Calculations on Hg3Zn2S5 (I-4m2) with r²SCAN yield a calculated VBM–CBM gap of 0.62 eV.
With r²SCAN, we obtain for Na2InGaF6 (R3) a hole effective mass in the ab plane of 3.7 m₀ and a hole mass parallel to the c-axis of 7.8 m₀.
With HSE06, we obtain for BiAuTe (P3m1) a calculated VBM–CBM gap of 0.00 eV.
With r²SCAN, we obtain for Ta4ZnSi (P4/mcc) a DOS at EF with SOC of 0.62 per eV per atom and an E_coh (SOC) of 6.38 eV/atom.
With r²SCAN, we obtain for Li2ThSnSe4 (P2/m) a formation enthalpy of -1.37 eV/atom.
With r²SCAN, we obtain for Hf4CN (Imma) a Re(ε) at 633 nm of 1.7 and an imaginary part of the relative permittivity at 633 nm of 16.
Calculations on La3Ga3Si (Imm2) with r²SCAN yield a DOS at EF of 0.63 per eV per atom.
Calculations on Ba8Rh3O (R-3m) with r2SCAN+rVV10 yield a modulus of rigidity (G) of 5.6 GPa, a Young's modulus of 14.9 GPa, a Poisson ratio of 0.33, a D_calc of 4.98 g/cm³, a modulus of hydrostatic compression of 13.4 GPa and a universal anisotropy index A^U of 4.6.
Calculations on Ba2ZnIn (P4/mmm) with r²SCAN yield a resistivity × MFP, worst axis of 33.6 ×10⁻¹⁶ Ω m².
Calculations on LaCuZnAs2 (P3m1) with r²SCAN (remark: signs depend on the cell's orientation) yield a piezoelectric tensor component e15 of 0.48 C m⁻², a piezoelectric tensor component e22 of -0.09 C m⁻², a piezoelectric tensor component e31 of -0.16 C m⁻² and a piezoelectric tensor component e33 of 0.03 C m⁻².
With r²SCAN, we obtain for La2Sc2Si2N (I4/mmm) a modulus of the scandium nuclear quadrupole coupling e²Qq/h of 41.9 MHz, a highest-frequency Sc NQR line of 8.96 MHz, an EFG Vzz (Si) of -0.07 ×10²¹ V/m², a silicon electric field gradient (EFG) asymmetry parameter of 0.00, an EFG Vzz (N) of 1.79 ×10²¹ V/m² and a nitrogen electric field gradient (EFG) asymmetry parameter of 0.00.
Calculations on the (110) surface of MnNiN2 (I-42d) (7.5 Å film) with HSE06 yield a DOS near EF (about ±0.2 eV) of 0.328 states/eV per atom.
Calculations on Mg3Hf2NbN6 (C2/m) with r²SCAN yield a DOS at EF with SOC of 0.16 per eV per atom and an E_coh (SOC) of 5.86 eV/atom.
Calculations on BaPtAg (P-6m2) with r²SCAN yield a N_5d(EF) of Ba in states/(eV·Ba atom) of 0.29, a N_5d(EF) of Pt in states/(eV·Pt atom) of 0.24 and a N_4d(EF) of Ag in states/(eV·Ag atom) of 0.069.
Calculations on La2PNSe4 (P21) with r2SCAN+rVV10 yield a volume per atom of 23.4 Å^3/atom.
Calculations on LaPtGa2Al4 (P4/mmm) with r²SCAN yield a DOS at EF with SOC of 0.21 per eV per atom.
Calculations on the orthorhombic MoO3(100)/α-GaGeTe(0001) heterojunction with r2SCAN+rVV10 with HSE06 band edges yield a VBO (MoO3 relative to GaGeTe) of -3.67 eV and a CBO (MoO3 relative to GaGeTe) of -1.27 eV.
With r²SCAN, we obtain for Ni2Pd3Cu (P4mm) a volume per atom of 13.0 Å^3/atom.
Calculations on A15 Mo3Ir with GGA-PBEsol yield a direction-averaged CLTE (PBEsol, full QHA, T = 300 K) of 8.5 ppm/°C and a degree of cancellation of the positive part of the thermal expansion by negative-γ phonon modes at room temperature with the PBEsol functional of 0.00 %.
With GGA-PBEsol, we obtain for MnAg5 (Cmmm) a volume per atom of 16.3 Å^3/atom.
With HSE06, we obtain for the Hf_Si–Ge_Si pair in α-quartz silica a binding energy Eb for Fermi level at the valence band maximum (positive means attraction) of -0.06 eV, a binding energy Eb for Fermi level in the middle of the gap (positive means attraction) of -0.06 eV and a binding energy Eb for neutral defects (positive means attraction) of -0.06 eV.
Calculations on CrNi3Pt4 (I4/mmm) with r²SCAN yield a m(Cr) of -3.02 Bohr magnetons and a m(Pt) of 0.26 Bohr magnetons.
With LDA, we obtain for CoPtPdCu (F-43m) (remark: doubtful: it includes the strain energy of another functional's geometry) a formation enthalpy of 0.07 eV/atom.
Calculations on molybdenum trioxide (MoO3) (Pc) with r2SCAN+rVV10 yield a 46 component of the elastic stiffness tensor in Voigt notation of 7.4 GPa.
Calculations on a Cl_S center in CdHg3STe3 (Amm2) (1 out of 4) with r2SCAN+SOC (remark: doubtful: it includes the strain energy of another functional's geometry) yield a ΔE_sub of -0.14 eV.
With r²SCAN, we obtain for BaSr2In2O6 (I4/mmm) a formation enthalpy of -2.39 eV/atom.
With r²SCAN, we obtain for SrAu5Ge2 (Immm) a formation enthalpy of -0.32 eV/atom.
With vdW-DF2, we obtain for FeB-type HfSi (Pnma) a cell parameter a of 7.033 Å, a lattice parameter b of 3.846 Å and a unit-cell parameter c of 5.323 Å. Experiment gives it a = 6.889, b = 3.772, c = 5.223 Å (diffraction, on the paper's own axes).
Calculations on LaPdBi (F-43m) with the relaxation of a second structure type (r2SCAN+rVV10) yield a DFT energy gap difference (PbFCl-type minus starting phase) of -0.35 eV and a ΔV/V0 (original phase → PbFCl-type) of -1.5 %.
With r2SCAN+U, we obtain for AcWO4 (C2/c) a calculated VBM–CBM gap of 1.48 eV.
Calculations on the 99Ru Mössbauer parameters of Zr2RuRh (P4/mmm) with r²SCAN yield a Ru isomer shift relative to Ru metal of -0.05 mm/s, a signed quadrupole coupling constant (QCC) of Ru of 0.07 mm/s, an EFG Vzz (Ru) of 0.91 ×10²¹ V/m² and a ruthenium electric field gradient (EFG) asymmetry parameter of 0.00.
Calculations on the (001) ErFe5Al7 surface (Imm2) with r²SCAN yield a surface energy γ of 1.78 J/m².